{"compound": "Y8BTe4Se3", "space_group": "R-3m", "method": "r²SCAN+rVV10", "formation energy [eV per atom]": -1.67}
{"compound": "Mg2Ag6Zn3", "space_group": "C2/m", "method": "r2SCAN", "n(Ag 4d) per atom summed over filled states": 9.9, "occupied Ag 4d band center relative to the Fermi level [eV]": -5.22, "n(Zn 3d) per atom summed over filled states": 10, "occupied Zn 3d band center relative to the Fermi level [eV]": -7.68}
{"compound": "ZrGeAs", "space_group": "Pnma", "method": "r2SCAN", "Zr 4d projected DOS at the Fermi level (states/eV per Zr atom)": 0.69, "Ge 4s projected DOS at the Fermi level (states/eV per Ge atom)": 0.046, "Ge 4p projected DOS at the Fermi level (states/eV per Ge atom)": 0.34, "As 4s projected DOS at the Fermi level (states/eV per As atom)": 0.023, "As 4p projected DOS at the Fermi level (states/eV per As atom)": 0.30}
{"compound": "Sr2TeF2", "space_group": "I4/mmm", "system": "Vac_F, in the growth that favours it most", "method": "r²SCAN with HSE06 band edges", "E_form at the VBM (q = +1) [eV]": -1.04, "E_form at the VBM (q = 0) [eV]": 0.46, "E_form at the VBM (q = -1) [eV]": 3.38}
{"compound": "In2AsSe", "space_group": "R-3m", "method": "r2SCAN", "free-carrier plasma energy without interband screening [eV]": 5.86, "smallest principal Drude plasma energy ħω_p [eV]": 5.49, "position of the lowest plasmon resonance [eV]": 14.74, "αs (opaque sample) [%]": 46, "T_vis of a 10 nm film [%]": 36, "width of the hyperbolic region [eV]": 0.00}
{"compound": "Sr2CaMgSe4", "space_group": "P2/m", "method": "HSE06", "optical dielectric constant": 5.09, "real part of the refractive index": 2.26, "birefringence magnitude": 0.008, "R (below Eg)": 0.149, "αe [Å³ per formula unit]": 29.3}
{"compound": "MnRhPtAl", "space_group": "F-43m", "method": "r²SCAN-L", "computed band-gap energy [eV]": 0.00}
{"compound": "Be2PN3", "space_group": "Cmc21", "method": "HSE06", "elastic modulus E at the HSE06 level [GPa]": 460, "shear modulus G [GPa]": 195.9, "K0 [GPa]": 236}
{"compound": "MnRhCoAl", "space_group": "P42/mmc", "method": "HSE06", "remark": "doubtful: it includes the strain energy of another functional's geometry", "total energy with respect to the F-43m-ordered phase [meV/atom]": 29.61}
{"compound": "LaVN2", "space_group": "C2", "method": "r2SCAN", "La 5d projected DOS at the Fermi level (states/eV per La atom)": 0.23, "La 4f projected DOS at the Fermi level (states/eV per La atom)": 0.063, "V 3d projected DOS at the Fermi level (states/eV per V atom)": 0.46, "N 2p projected DOS at the Fermi level (states/eV per N atom)": 0.054}
{"compound": "Ga5AlP5As", "space_group": "P3m1", "system": "N_P (site 1 of 5), 1 in 15", "method": "r²SCAN+D3(BJ)-ATM", "computed largest spacing between adjacent energy levels near the Fermi level [eV]": 0.637, "computed electronic gap between occupied and empty levels [eV]": 0.637}
{"compound": "ordered CaHf0.5Zr0.5O3", "space_group": "P21/c", "system": "at 300 K", "method": "r2SCAN", "median mean free path of heat-carrying phonons [nm]": 38, "median group velocity vg of the heat carriers [km s⁻¹]": 3.4, "thermal-conductivity-weighted median phonon lifetime [ps]": 8.0}
{"compound": "Y3Mg2Au3Cd", "space_group": "Amm2", "method": "r2SCAN", "ρλ product along the least favorable axis [×10⁻¹⁶ Ω m²]": 26.6}
{"compound": "Fe2Pt2O7", "space_group": "Fd-3m", "method": "r²SCAN+U", "E_hull [meV/atom]": 54, "D_calc [g/cm3]": 8.90, "energy of formation including the spin-orbit interaction [eV per atom]": -1.125}
{"compound": "Ni6CuAgGa4", "space_group": "I4/mmm", "method": "PET-OMat-S (machine-learned potential)", "remark": "doubtful: it relaxed to a cell whose proportions differ from the given one's by over 8%", "formation energy [eV per atom]": -0.22}
{"compound": "La3Y2NpN6", "space_group": "C2/m", "method": "r2SCAN", "total magnetic moment per atom [μB per atom]": 0.00}
{"compound": "Sc3FeSe6", "space_group": "R-3", "method": "r2SCAN", "formation energy [eV per atom]": -1.45}
{"compound": "RbMgAuTe2", "space_group": "C2/m", "system": "neutral Mg vacancy, 30-atom cell, from the pure elements", "method": "PBEsol", "E_f [eV]": 2.30}
{"compound": "ordered CdTe0.5S0.5", "space_group": "P3m1", "method": "r²SCAN+rVV10", "CBM effective mass [m_e]": 0.13}
{"compound": "cubic EuF2", "method": "LDA", "computed band-gap energy [eV]": 0.00}
{"compound": "Y4SiTe2Se", "space_group": "P2/m", "method": "r²SCAN+rVV10", "single-crystal elastic constant C46 [GPa]": 21.5}
{"compound": "TlMnCl3 (001) surface", "space_group": "Pnma", "system": "14.4 Å film", "method": "EV93", "highest spin magnetic moment among all atomic sites [Bohr magnetons]": 4.504}
{"compound": "Pb3SnBr6Cl2", "space_group": "C2/m", "method": "r²SCAN+rVV10", "V/N [Å^3/atom]": 34.4}
{"compound": "Th2Zn17 (01-12) surface", "space_group": "R-3m", "method": "r2SCAN", "surface energy [J/m2]": 1.33}
{"compound": "ZrAu3", "space_group": "Pmmn", "method": "r2SCAN", "Zr 4d projected DOS at the Fermi level (states/eV per Zr atom)": 1.18, "Au 5d projected DOS at the Fermi level (states/eV per Au atom)": 0.092}
{"compound": "beta-WO3", "space_group": "Pbcn", "system": "+2.4% uniaxial strain along [001]", "method": "PBEsol", "V/N [Å^3/atom]": 13.9, "experiment": "unstrained WO3 (P21/c): volume 13.24 Å³/atom (diffraction)"}
{"compound": "YVO2(SeO3)2", "space_group": "Aem2", "system": "hole carriers", "method": "HSE06+SOC", "Seebeck coefficient (1e+18 cm⁻³ doping, 600 K) [μV/K]": 652, "Seebeck coefficient (1e+19 cm⁻³ doping, 600 K) [μV/K]": 453, "Seebeck coefficient (1e+20 cm⁻³ doping, 600 K) [μV/K]": 255, "Seebeck coefficient (1e+21 cm⁻³ doping, 600 K) [μV/K]": 72}
{"compound": "Ca2V2O7", "space_group": "C2/m", "method": "r²SCAN+U", "formation energy [eV per atom]": -2.92, "experiment": "Ca2V2O7 (P-1): formation enthalpy -3083 kJ/mol (298 K, Kubaschewski's thermochemical tables)"}
{"compound": "RbTlRhCl6", "space_group": "P312", "method": "r²SCAN+rVV10", "nearest-neighbour Rh–Cl distance [Å]": 2.34, "nearest-neighbour Tl–Cl distance [Å]": 2.87, "nearest-neighbour Rb–Cl distance [Å]": 3.22}
{"compound": "CoAsS", "space_group": "Pca21", "method": "r2SCAN", "formation energy [eV per atom]": -0.47}
{"compound": "TiPt8/CdSe(0001) interface", "method": "r2SCAN", "interfacial energy per unit area (γ_int) [J/m2]": 0.76}
{"compound": "Mg8Ni", "space_group": "I4/mmm", "method": "r2SCAN", "single-crystal elastic constant C11 [GPa]": 48.9, "single-crystal elastic constant C12 [GPa]": 36.1, "single-crystal elastic constant C13 [GPa]": 44.6, "single-crystal elastic constant C33 [GPa]": 54.4, "single-crystal elastic constant C44 [GPa]": 52.2, "single-crystal elastic constant C66 [GPa]": 45.2}